Calculated properties

We ran DFT-HSE06 on CaZnSi2O6 in C2/c and found that its computed min. direct gap is 6.18 eV and its computed band-gap energy (incl. SOC) is 6.04 eV.
We ran r2SCAN+U on MgTiB2O6 in C2/c and found that its computed min. direct gap is 3.23 eV.
We ran DFT-HSE06 on ZnTiN2 in P3m1 and found that its computed min. direct gap is 2.53 eV, its theoretical density is 5.56 g/cc and its formation energy ΔE_cp relative to the most competing phases is 49 meV/atom.
When PbLaO2Cl in P21/m is calculated with DFT-r2SCAN, the computed min. direct gap is 3.75 eV and the computed band-gap energy (incl. SOC) is 3.46 eV.
We ran DFT-HSE06 on KSc(C2O4)2·2H2O in P6222 and found that its computed min. direct gap is 5.20 eV and its computed band-gap energy (incl. SOC) is 5.14 eV.
We ran DFT-HSE06 on SrScPuO6 in P-31c and found that its computed min. direct gap is 3.22 eV.
We ran DFT-r2SCAN on CaAg2F8 in C2/c and found that its computed min. direct gap is 1.87 eV.
When La3NSe3 in P21/c is calculated with r2SCAN+rVV10, the computed min. direct gap is 1.70 eV.
When Na3VS4 in P-421c is calculated with DFT-HSE06, the computed min. direct gap is 2.54 eV and the computed band-gap energy (incl. SOC) is 2.46 eV. In experiments on it, the optical gap is 2.1 eV (roughly, at an unstated temperature, by diffuse reflectance, on a powder).
When TiGeMoO6 in P-1 is calculated with DFT-HSE06, the computed min. direct gap is 1.55 eV and the theoretical density is 5.71 g/cc.
We ran r2SCAN+rVV10 on CsBaBiI6 in P312 and found that its computed min. direct gap is 3.24 eV and its computed band-gap energy (incl. SOC) is 2.14 eV.
When anti-Ruddlesden–Popper Ca4As2O in I4/mmm is calculated with r2SCANh, the computed min. direct gap is 2.33 eV, the computed band-gap energy (incl. SOC) is 2.01 eV, the theoretical density is 3.42 g/cc and the formation energy ΔE_cp relative to the most competing phases is -53 meV/atom.
We ran DFT-HSE06 on Sr3ReH7 in P63/mmc and found that its computed min. direct gap is 1.82 eV, its computed band-gap energy (incl. SOC) is 1.50 eV and its computed direct band gap with SOC is 1.69 eV.
When elpasolite Cs2KBiF6 is calculated with DFT-HSE06, the computed min. direct gap is 6.48 eV, the computed band-gap energy (incl. SOC) is 5.36 eV and the computed direct band gap with SOC is 5.46 eV.
We ran r2SCAN+rVV10 on CsYPuI6 in P312 and found that its computed min. direct gap is 0.49 eV and its computed band-gap energy (incl. SOC) is 0.26 eV.
When Li2SrUF8 in I-4 is calculated with DFT-HSE06, the computed min. direct gap is 3.44 eV.
We ran DFT-HSE06 on Cs3Ge2Cl7 in I4/mmm and found that its computed min. direct gap is 1.82 eV and its computed band-gap energy (incl. SOC) is 1.76 eV.
When K2CuMn2(SH)S3 in Aem2 is calculated with DFT-HSE06, the computed min. direct gap is 3.17 eV.
When Sr2HfZrO6 in Fm-3m is calculated with DFT-HSE06, the computed min. direct gap is 5.09 eV, the computed band-gap energy (incl. SOC) is 5.04 eV and the computed direct band gap with SOC is 5.04 eV.
We ran DFT-HSE06 on MgMoF5 in P21/c and found that its computed min. direct gap is 4.00 eV.
We ran DFT-HSE06 on Tl2MgHfO6 in R3 and found that its computed min. direct gap is 2.35 eV, its computed band-gap energy (incl. SOC) is 2.33 eV and its computed direct band gap with SOC is 2.33 eV.
We ran optB88-vdW on Tl2Te in C2/c and found that its computed min. direct gap is 0.69 eV.
When TaRe5Te8 in P1 is calculated with DFT-HSE06, the computed min. direct gap is 1.26 eV.
We ran HSE06+D3 on AuAlTe2 in I-42d and found that its computed min. direct gap is 1.40 eV, its theoretical density is 6.97 g/cc and its formation energy ΔE_cp relative to the most competing phases is 25 meV/atom.